Computed values

We ran DFT-PBE on MoIrCo2 (space group P4/mmm) and found that its lowest optical phonon at the zone centre (negative if imaginary) is 114.6 cm⁻¹.
We ran PET-OMAD-S+D3(BJ) (machine-learned potential) on PbSnSb2 (space group R3m) and found that its lowest optical phonon at the zone centre (negative if imaginary) is 16.61 cm⁻¹.
When wurtzite ZnS (space group P63mc) (+2.25% biaxial strain in the (0001) plane, other dimensions held) is calculated with PET-OMat-S (machine-learned potential), the lowest optical phonon at the zone centre (negative if imaginary) is 73.38 cm⁻¹.
When NbMo3 (space group P4/mmm) is calculated with PET-MAD-S 1.6 (machine-learned potential), the lowest optical phonon at the zone centre (negative if imaginary) is 135.1 cm⁻¹.
Experimentally, BaF2 (Fm-3m) has a thermal conductivity of 11.72 W/(m K) (single crystal). When cubic BaF2 (space group Fm-3m) is calculated with DFT-PBEsol, the lowest optical phonon at the zone centre (negative if imaginary) is 183.5 cm⁻¹, the mean lattice thermal conductivity at 300 K is 6.704 W/(m K) and the mean lattice thermal conductivity at 300 K with a single isotope of each element is 6.719 W/(m K).
Measurements on unstrained NbN (cubic, Fm-3m) find a resistivity of 58 μΩ cm. Measurements on unstrained NbN (phase not stated) find a resistivity of 78 μΩ cm and an electron–phonon coupling constant of 0.95 (femtosecond pump-probe reflectivity). We ran DFT-PBEsol on anti-NiAs-type NbN (+2% biaxial strain in the (0001) plane) and found that its lowest optical phonon at the zone centre (negative if imaginary) is 154.7 cm⁻¹, its resistivity from phonons at 300 K (in the basal plane) is 16.78 μΩ cm, its resistivity from phonons at 300 K (along c) is 13.72 μΩ cm, its electron-phonon coupling constant λ is 0.222 and its electrons' mean free path at 300 K is 12.99 nm.
When gamma TiAl (at 10 GPa) is calculated with DFT (LDA), the lowest optical phonon at the zone centre (negative if imaginary) is 299.1 cm⁻¹.
When IrCu (space group P-6m2) is calculated with DFT-PBE, the lowest optical phonon at the zone centre (negative if imaginary) is 91.06 cm⁻¹.
We ran DFT-r2SCAN on HfN (space group P63/mmc) (-1.6% uniaxial strain along [0001]) and found that its lowest optical phonon at the zone centre (negative if imaginary) is 144.8 cm⁻¹.
We ran DFT (LDA) on Sn2GeSi5 (space group Cm) and found that its lowest optical phonon at the zone centre (negative if imaginary) is 68.73 cm⁻¹.
When CaMg2Sb2 (P-3m1) at ambient pressure is measured, the thermal conductivity is 4.55 W/(m K) (polycrystal, 295 K, laser flash). We ran DFT-PBEsol on CaMg2Sb2 (space group P-3m1) (at 2 GPa) and found that its lowest optical phonon at the zone centre (negative if imaginary) is 81.98 cm⁻¹, its mean lattice thermal conductivity at 300 K is 6.450 W/(m K), its lattice thermal conductivity across the c axis at 300 K is 6.301 W/(m K), its lattice thermal conductivity along the c axis at 300 K is 6.748 W/(m K) and its mean lattice thermal conductivity at 300 K with a single isotope of each element is 6.536 W/(m K).
Measurements on Ti (P63/mmc) at ambient pressure find a resistivity of 48 μΩ cm (single crystal, along c, 273 K) and an electron–phonon coupling constant of 0.38 (empirical, from tunnelling, Tc and specific heat). Measurements on Ti (hexagonal, P63/mmc) at ambient pressure find a resistivity of 45.4 μΩ cm (single crystal, in the basal plane, 298 K). We ran DFT-PBEsol on Ti (space group P6/mmm) (at 4 GPa) and found that its lowest optical phonon at the zone centre (negative if imaginary) is 141.1 cm⁻¹, its resistivity from phonons at 300 K (in the basal plane) is 46.37 μΩ cm, its resistivity from phonons at 300 K (along c) is 45.64 μΩ cm, its electron-phonon coupling constant λ is 0.483 and its electrons' mean free path at 300 K is 3.256 nm.
When Hf2TiC3 (space group P-3m1) is calculated with DFT-PBEsol, the lowest optical phonon at the zone centre (negative if imaginary) is 125.6 cm⁻¹, the resistivity from phonons at 300 K (in the basal plane) is 15.23 μΩ cm, the resistivity from phonons at 300 K (along c) is 13.64 μΩ cm, the electron-phonon coupling constant λ is 0.212 and the electrons' mean free path at 300 K is 20.35 nm.
We ran DFT-PBEsol on HfTiC (space group Cmmm) and found that its lowest optical phonon at the zone centre (negative if imaginary) is 68.71 cm⁻¹, its electron-phonon coupling constant λ is 0.310 and its electrons' mean free path at 300 K is 5.648 nm.
We ran PET-OMat-S (machine-learned potential) on Al4PAs3 (space group Pmm2) and found that its lowest optical phonon at the zone centre (negative if imaginary) is 86.79 cm⁻¹.
When RuSi (space group P63/mmc) is calculated with DFT-PBEsol, the lowest optical phonon at the zone centre (negative if imaginary) is 158.5 cm⁻¹.
When WNbMo2 (space group P2/m) is calculated with DFT-r2SCAN, the lowest optical phonon at the zone centre (negative if imaginary) is 160.4 cm⁻¹.
We ran DFT-PBE on RhIrAl2 (space group P4/mmm) and found that its lowest optical phonon at the zone centre (negative if imaginary) is 116.9 cm⁻¹.
When GaScN2 (space group P3m1) is calculated with DFT-PBEsol, the lowest optical phonon at the zone centre (negative if imaginary) is 94.17 cm⁻¹, the mean lattice thermal conductivity at 300 K is 51.28 W/(m K), the lattice thermal conductivity across the c axis at 300 K is 60.61 W/(m K), the lattice thermal conductivity along the c axis at 300 K is 32.62 W/(m K) and the mean lattice thermal conductivity at 300 K with a single isotope of each element is 53.36 W/(m K).
We ran DFT-PBEsol on B2 RuGa (space group Pm-3m) (+2% biaxial strain in the (110) plane) and found that its lowest optical phonon at the zone centre (negative if imaginary) is 186.9 cm⁻¹, its electron-phonon coupling constant λ is 0.722 and its electrons' mean free path at 300 K is 4.472 nm.
When ScY2AlO6 (space group R3) (on the lattice of ScIn2AlO6) is calculated with DFT-PBEsol, the lowest optical phonon at the zone centre (negative if imaginary) is 163.7 cm⁻¹.
When TaTiC (space group P3m1) is calculated with PET-OMat-S (machine-learned potential), the lowest optical phonon at the zone centre (negative if imaginary) is 190.4 cm⁻¹.
When half-Heusler HfNiSi is calculated with vdW-DF-cx, the lowest optical phonon at the zone centre (negative if imaginary) is 244.6 cm⁻¹.
As measured, SiO2 (P42/mnm) has a thermal conductivity of 80 W/(m K) (single crystal, 295 K, time-domain thermoreflectance). We ran DFT-PBEsol on stishovite (SiO2) (space group P42/mnm) and found that its lowest optical phonon at the zone centre (negative if imaginary) is 216.7 cm⁻¹, its mean lattice thermal conductivity at 300 K is 83.50 W/(m K), its lattice thermal conductivity across the c axis at 300 K is 65.29 W/(m K), its lattice thermal conductivity along the c axis at 300 K is 119.9 W/(m K) and its mean lattice thermal conductivity at 300 K with a single isotope of each element is 85.40 W/(m K).
When 2H-MoSSe (space group P63mc) (+1% biaxial strain in the (0001) plane) is calculated with rev-vdW-DF2, the lowest optical phonon at the zone centre (negative if imaginary) is 27.27 cm⁻¹, the mean lattice thermal conductivity at 300 K is 38.44 W/(m K), the lattice thermal conductivity across the c axis at 300 K is 55.89 W/(m K), the lattice thermal conductivity along the c axis at 300 K is 3.537 W/(m K) and the mean lattice thermal conductivity at 300 K with a single isotope of each element is 43.37 W/(m K).
When hexagonal Na3P (space group P63/mmc) (+1% biaxial strain in the (0001) plane) is calculated with PET-MAD-S 1.6 (machine-learned potential), the lowest optical phonon at the zone centre (negative if imaginary) is -34.30 cm⁻¹.
When CaAgTeF (space group P4/nmm) is calculated with DFT (LDA), the lowest optical phonon at the zone centre (negative if imaginary) is 57.71 cm⁻¹.
When HfZrN2 (space group R3m) is calculated with PET-OMat-S (machine-learned potential), the lowest optical phonon at the zone centre (negative if imaginary) is 109.6 cm⁻¹.
We ran PET-OMAD-S (machine-learned potential) on HfMoN2 (space group P-6m2) and found that its lowest optical phonon at the zone centre (negative if imaginary) is 123.5 cm⁻¹.
We ran PET-MAD-S 1.6+D3(BJ) (machine-learned potential) on SrZrO3 (space group R3m) and found that its lowest optical phonon at the zone centre (negative if imaginary) is 25.66 cm⁻¹.
We ran DFT (LDA) on PbTa2O6 (space group P-31m) and found that its lowest optical phonon at the zone centre (negative if imaginary) is 21.12 cm⁻¹.
When LiAlO2 (phase not stated) is measured, the linear thermal expansion coefficient is 12.4 10⁻⁶/K (298 to 1273 K). When LiAlO2 (γ, P41212) is measured, the linear thermal expansion coefficient is 15 10⁻⁶/K (single crystal, along c). When α-LiAlO2 (space group R-3m) is calculated with DFT-PBEsol, the lowest optical phonon at the zone centre (negative if imaginary) is 255.9 cm⁻¹, the mean electronic relative permittivity is 3.113, the mean linear thermal expansion coefficient at 300 K is 12.03 10⁻⁶/K, the thermal expansion coefficient across the c axis at 300 K is 9.508 10⁻⁶/K, the thermal expansion coefficient along the c axis at 300 K is 17.07 10⁻⁶/K and the mean Grüneisen parameter at 300 K is 1.472.